Ru2PdPt intermetallic (space group P2/m, #10), (001) surface plane
functional: r2SCAN
surface energy: 1.3 J/m²

Ag8Sn intermetallic (space group I4/mmm, #139)
functional: LDA
remark: doubtful: it includes the strain energy of another functional's geometry
formation enthalpy: 0.0 eV/atom

antifluorite Mg2Ge (space group Fm-3m)
functional: r2SCAN
K/μ: 1.12
longitudinal speed of sound: 6.25 km s⁻¹
transverse sound velocity: 3.99 km s⁻¹
average sound velocity: 4.38 km s⁻¹
Debye characteristic temperature: 469 K
lower limit of lattice thermal conductivity: 1.0 W m⁻¹ K⁻¹
observed: Debye temperature = 492 K (from elastic constants measured by sound velocities at 80-300 K)

ordered Rb0.5K1.5ZnH4 (space group P-3m1, #164)
functional: r2SCAN
E_hull: 53 meV per atom
cohesive energy (E_coh): 2.05 eV/atom
density: 2.16 g/cm³

NiRuIr3 (space group P21/m)
functional: r2SCAN
V/N: 13 A^3/atom

V2PdSe2S4 (space group C2/m, #12)
functional: r²SCAN+rVV10
K_0: 45 GPa

TiIrPt intermetallic (space group P63/mmc, #194)
functional: r2SCAN
V/N: 15 A^3/atom

CoGaGe (space group P4/nmm), -2.4% biaxial strain in the (001) plane
functional: PBEsol
relative change in the (001) interplanar spacing: 1.358 %

RuPt5 intermetallic (space group C2/m, #12)
functional: r2SCAN
mean Bader atomic volume of ruthenium: 13.2 Å3
mean Bader atomic volume of platinum: 15.4 Å3

calcium copper arsenide CaCu2As2 (space group P4/nmm, #129), (100) surface plane, 4.1 Å thin film
functional: PBEsol
work function: 4.1 eV

Ta2Rh5Ga intermetallic (space group Pbam, #55)
functional: r2SCAN
electronic density of states at the Fermi level N(E_F): 0.13 per eV per atom

UNTe (space group P4/nmm, #129)
functional: r2SCAN
interband contribution to ε_2 at 0.5 eV: 15
interband contribution to ε_2 at 0.75 eV: 12
interband contribution to ε_2 at 1 eV: 13
interband contribution to ε_2 at 1.25 eV: 13
interband contribution to ε_2 at 1.5 eV: 12
interband contribution to ε_2 at 2 eV: 16